Calculated properties

parawollastonite (CaSiO3) (P21/c, no. 14), Si_i center, in the growth regime where the defect forms most readily | r2SCAN with HSE06 band edges | formation energy with Fermi level at valence band top (charge +4) -9.22 eV | formation energy with Fermi level at valence band top (charge +3) -6.29 eV | formation energy with Fermi level at valence band top (charge +2) -4.14 eV | formation energy with Fermi level at valence band top (charge +1) 0.87 eV | formation energy with Fermi level at valence band top (charge 0) 5.13 eV | formation energy with Fermi level at valence band top (charge -1) 10.03 eV
AgZnF5 (P-1) | hybrid DFT (HSE06) | calculated band gap 2.1 eV
monoclinic Na2VF6 (C2/m, no. 12) | r2SCAN+U | energy above hull 19 meV/atom | density 3.10 g/cm³
tetragonal Sn5AsTe4 (I4/mmm, no. 139) | r2SCAN+rVV10 | mean Bader charge (Sn) 0.68 e | mean Bader charge (As) -0.81 e | mean Bader charge (Te) -0.65 e
tetragonal ordered Sc0.5Al0.5N (P-4m2, no. 115), pressure: 6 GPa | DFT-PBEsol | lowest optical phonon at the zone centre (negative if imaginary) 266.8 cm⁻¹ | mean lattice thermal conductivity at 300 K 86.29 W/(m K) | lattice thermal conductivity across the c axis at 300 K 102.4 W/(m K) | lattice thermal conductivity along the c axis at 300 K 53.99 W/(m K) | mean lattice thermal conductivity at 300 K with a single isotope of each element 86.36 W/(m K)
orthorhombic NbV2C (Cmcm, no. 63) | DFT (r2SCAN) | lattice constant a 3.086 Å | lattice constant b 8.872 Å | lattice constant c 6.919 Å | density 7.250 g/cm³ | mean distance to the nearest neighbour 2.246 Å
orthorhombic ordered Mg0.5Hg0.5Se (Pna21, no. 33) | r2SCAN+rVV10 and r2SCAN | largest longitudinal e 0.33 C/m² | largest longitudinal d 8.1 pC/N | largest shear d 18.7 pC/N | size of hydrostatic d 1.2 pC/N | largest longitudinal g 70.1 mV m/N | largest thickness coupling k2 1.2 %
trigonal Rb2Pu(PO4)2 (P-3, no. 147) | r2SCAN+U | net moment 0.3 μB per atom
tetragonal La2Pd2O5(110)/monoclinic Ta2O5(100) interface | r2SCAN+rVV10 | work of separation 1.61 J/m² | shortest distance across 1.90 Å | interface dipole -2.64 eV
melt-quenched amorphous SnO2-ZnO-HfO2-Ga2O3 (31.2 mol% ZnO, 24.7 mol% HfO2 and 7.5 mol% Ga2O3, balance SnO2) | DFT (r2SCAN) (remark: a learned potential made the glass) | static dielectric constant 15.889
BaPt3As (Cmcm) | DFT (r2SCAN) | resistivity times mean free path along worst axis 39.2 ×10⁻¹⁶ Ω m²
hexagonal K6Na3AlSb4 (10-10) (P63/mmc, no. 194), outermost layer 2 Sb, subsurface 2 K, from the bulk band edges | r2SCAN+rVV10 | surface ionization energy 3.9 eV
tetragonal MgTi2Ni3 (P4/mmm, no. 123) | DFT (r2SCAN) | electrons per atom (filled shells, Ti 3d) 3.0 | band centre from the Fermi level (filled shells, Ti 3d) -2.42 eV | electrons per atom (filled shells, Ni 3d) 8.8 | band centre from the Fermi level (filled shells, Ni 3d) -2.39 eV
monoclinic Sr2CdTeO6 (010) (C2/m, no. 12), thickness t = 5.7 Å | HSEsol | surface ionization energy 6.8 eV
gamma-nitrogen (N) | GW (G0W0 from HSE06) | calculated band gap 13.6 eV [experimental value: N2 (Pa-3): optical gap = 8.5 eV (film, 6 K, VUV absorption)]
tetragonal Ag2InGaTe4 (I-4, no. 82) | r2SCAN+rVV10 (remark: without LO-TO splitting) | top optical phonon 199 cm⁻¹